{"compound": "trigonal intermetallic Ni3Bi2", "space_group": "#164", "method": "r²SCAN+rVV10", "hyperbolic bandwidth [eV]": 0.00, "average interband dielectric loss factor ε″ over the 800–2500 nm band": 36}
{"compound": "tetragonal intermetallic ZrPt6In", "space_group": "#123", "method": "r²SCAN", "mean Bader effective charge Q_B of Zr [e]": 1.97, "mean Bader effective charge Q_B of Pt [e]": -0.51, "mean Bader effective charge Q_B of In [e]": 1.11}
{"compound": "orthorhombic cerium iridium germanide Ce2Ir3Ge5", "space_group": "#72", "method": "r²SCAN", "formation energy [eV/atom]": -0.81}
{"compound": "B2 ScCu", "space_group": "#221", "method": "GGA-PBE", "cell parameter a [Å]": 3.259, "experiment": "a = 3.257 Å (experimental lattice constant quoted from earlier work)"}
{"compound": "rhombohedral scandium indium oxide Sc2InO", "space_group": "#166", "method": "r²SCAN", "frequency of the lowest Γ-point optical mode (negative values denote imaginary frequencies) [1/cm]": 102.2, "ρ_ab (phonon-limited, 300 K) [μΩ-cm]": 12.60, "phonon resistivity ρ_ph parallel to c at T = 300 K [μΩ-cm]": 61.01, "λ_ep": 0.240, "electron mean free path (EMFP) at 300 K [nm]": 13.16}
{"compound": "perovskite LaPdO3", "method": "r²SCAN with the coupling to phonons", "r2SCAN Sommerfeld coefficient [mJ/(mol K²)]": 7.51}
{"compound": "triclinic Li6Cu9(PO4)8", "space_group": "#2", "method": "r²SCAN+U", "remark": "the magnetic order is undecided", "maximum on-site magnetic moment [Bohr magnetons]": 0.74, "μ_0M [T]": 0.02, "magnetic energy difference ΔE = E_other − E_FM (lowest-energy other order) [meV per magnetic atom]": -4}
{"compound": "C10H18CuN6S2", "space_group": "P-1", "method": "r²SCAN+rVV10 shifted to the HSE06 gap", "calculated absorption onset relative to the band gap [eV]": 0.09, "direct absorption onset at α = 10 μm⁻¹ [eV]": 2.70, "α at 589 nm (direct transitions only) [per μm]": 0.00, "ideal solar cell efficiency η (thickness L = 0.5 μm, direct absorption) [%]": 14.4}
{"compound": "rhombohedral lutetium cobalt hydride LuCoH6", "space_group": "#166", "system": "+0.75% biaxial strain in the (0001) plane", "method": "DD-RSH-CAM", "calculated smallest direct gap [eV]": 3.555}
{"compound": "V4Ru4Ir5", "space_group": "I4/m", "system": "(101) surface, 10.5 Å film", "method": "GGA-PBEsol", "near-Fermi-level density of states (DOS, window half-width ≈ 0.2 eV) [states/eV per atom]": 1.005}
{"compound": "rhombohedral yttrium copper selenide Y2Cu2Se", "space_group": "#166", "method": "r²SCAN", "mean Bader effective charge Q_B of Y [e]": 1.74, "mean Bader effective charge Q_B of Cu [e]": -0.97, "mean Bader effective charge Q_B of Se [e]": -1.55}
{"compound": "rhombohedral calcium palladium antimonide Ca2Pd6Sb", "space_group": "#166", "system": "(0001) surface", "method": "r²SCAN", "specific surface energy [J/m^2]": 1.06}
{"compound": "scheelite-type ScVO4", "space_group": "I41/a", "method": "r²SCAN", "bulk modulus B [GPa]": 174, "experiment": "ScVO4 (zircon, I41/amd): bulk modulus = 178 GPa (300 K, high-pressure powder XRD)"}
{"compound": "monoclinic calcium nickel platinum oxide Ca2NiPtO6", "space_group": "#14", "method": "r²SCAN+U", "EFG V_zz (Ca) [×10²¹ V/m²]": -2.20, "calcium electric field gradient (EFG) asymmetry parameter": 0.23, "size of the Ca NMR quadrupolar coupling C_Q [MHz]": 2.17, "Ca NQR frequency ν_NQR (highest line) [MHz]": 0.462, "EFG V_zz (Ni) [×10²¹ V/m²]": -1.48, "nickel electric field gradient (EFG) asymmetry parameter": 0.34}
{"compound": "trigonal MoTi2S4Se2", "space_group": "#164", "method": "vdW-DF-cx", "remark": "doubtful", "near-Fermi-level density of states (DOS, window half-width ≈ 0.2 eV) [states/eV per atom]": 0.353}
{"compound": "PbHgS", "space_group": "P21/m", "method": "r²SCAN+rVV10", "minimum swap energy ΔE_swap over pairs of unlike atoms [eV]": 0.53}
{"compound": "tetragonal BeCdGe2As4", "space_group": "#82", "method": "r²SCAN", "aa component of the lattice thermal conductivity tensor at 300 K (BTE with r2SCAN force constants) [W/(m·K)]": 15.25, "lattice thermal conductivity along the b axis at 300 K (BTE, r2SCAN) [W/(m·K)]": 15.25, "r2SCAN BTE lattice thermal conductivity along c at 300 K [W/(m·K)]": 12.08, "MFP below which phonons contribute 50% of κ_lat at 300 K (r²SCAN, BTE) [nm]": 282.6, "mean κ_lat at 300 K with no phonon–isotope scattering (r2SCAN phonon BTE) [W/(m·K)]": 14.74, "r2SCAN BTE 4ph share of heat-carrying phonon scattering at T = 300 K [%]": 9.8}
{"compound": "orthorhombic Gd2NCl3", "space_group": "#60", "method": "HSE", "calculated minimum direct energy gap [eV]": 4.77}
{"compound": "orthorhombic intermetallic Mn4CoPt3", "space_group": "#47", "method": "PET-OMat-S (machine-learned potential)", "cell volume per atom [Å³ per atom]": 14.4}
{"compound": "orthorhombic strontium titanium trioxide", "space_group": "#74", "system": "Ti_i center, in the growth that favours it most", "method": "r²SCAN with HSE06 band edges", "remark": "further charges may be stable; By its imaginary polar vibration the perfect crystal would distort at 0 K, and these numbers are for the undistorted form", "formation energy at the VBM for charge state +4 [eV]": -8.35, "formation energy at the VBM for charge state +3 [eV]": -5.71}
{"compound": "monoclinic BaAu2SbAs", "space_group": "#11", "system": "(100) surface, top layer Sb, then BaAuAs", "method": "r²SCAN+rVV10", "WF [eV]": 4.01}
{"compound": "BaAuP", "space_group": "I-4m2", "method": "DFT-LDA", "formation energy [eV/atom]": -0.89}
{"compound": "alpha-samarium(III) molybdate", "method": "r²SCAN", "stiffness matrix element C11 [GPa]": 103, "stiffness matrix element C12 [GPa]": 45.7, "stiffness matrix element C13 [GPa]": 95.2, "stiffness matrix element C22 [GPa]": 116, "stiffness matrix element C23 [GPa]": 45.0, "stiffness matrix element C33 [GPa]": 96.2}
{"compound": "monoclinic intermetallic BaSr5Ag", "space_group": "#11", "method": "r²SCAN", "Ba 5d contribution to N(E_F) in states per eV per Ba atom": 1.08, "Sr 4d contribution to N(E_F) in states per eV per Sr atom": 0.76, "Ag 4d contribution to N(E_F) in states per eV per Ag atom": 0.019}
{"compound": "tetragonal lanthanum nickel phosphide La2Ni3P4", "space_group": "#115", "method": "GGA-PBEsol", "near-Fermi-level density of states (DOS, window half-width ≈ 0.2 eV) [states/eV per atom]": 0.398, "shear modulus (VRH average) [GPa]": 80.36, "polycrystalline Young's modulus (Hill) [GPa]": 201.0, "stiffness matrix element C11 [GPa]": 237.4, "stiffness matrix element C12 [GPa]": 86.37, "stiffness matrix element C13 [GPa]": 90.52}
{"compound": "NaYRuH6", "space_group": "F-43m", "system": "Mg on Na's site", "method": "r²SCAN with HSE06 band edges", "(+1/0) charge transition level above the VBM [eV]": 3.88, "(+1/0) charge transition level below the CBM [eV]": 0.06}
{"compound": "orthorhombic In2Ga4PAs5", "space_group": "#25", "system": "-1.2% uniaxial strain along [001]", "method": "GGA-PBEsol", "remark": "without LO-TO splitting", "ω_max(Γ) [1/cm]": 356}
{"compound": "orthorhombic lanthanum platinum germanide LaPtGe2", "space_group": "#71", "method": "r²SCAN", "bulk modulus B [GPa]": 111}
{"compound": "trigonal cesium rubidium technetium iodide CsRbTcI6", "space_group": "#149", "method": "r²SCAN+rVV10", "energy above the convex hull [meV/atom]": 140, "cohesive energy (E_coh) [eV/atom]": 2.71, "D_calc [g/cm3]": 3.95, "DFT+SOC formation energy [eV/atom]": -0.815}
{"compound": "orthorhombic arsenic dioxide", "space_group": "#62", "method": "r²SCAN+rVV10", "bulk modulus B [GPa]": 44}
{"compound": "Sc2RuZn3", "space_group": "P63/mmc", "method": "r²SCAN", "D(E_F) [per eV per atom]": 0.69}
{"compound": "orthorhombic rubidium manganese selenide Rb2MnSe2", "space_group": "#72", "method": "r²SCAN+rVV10", "conduction-band density-of-states effective mass [mₑ]": 0.35, "effective density of states for electrons at T = 300 K [cm⁻³]": 5.1e+18, "energy difference from the first conduction band to the next with the same spin [eV]": 0.53, "effective mass of a hole (m*_h) [mₑ]": 7.2, "m*_DOS,h [mₑ]": 9.9, "effective density of states at the valence band edge at 300 K [cm⁻³]": 7.8e+20}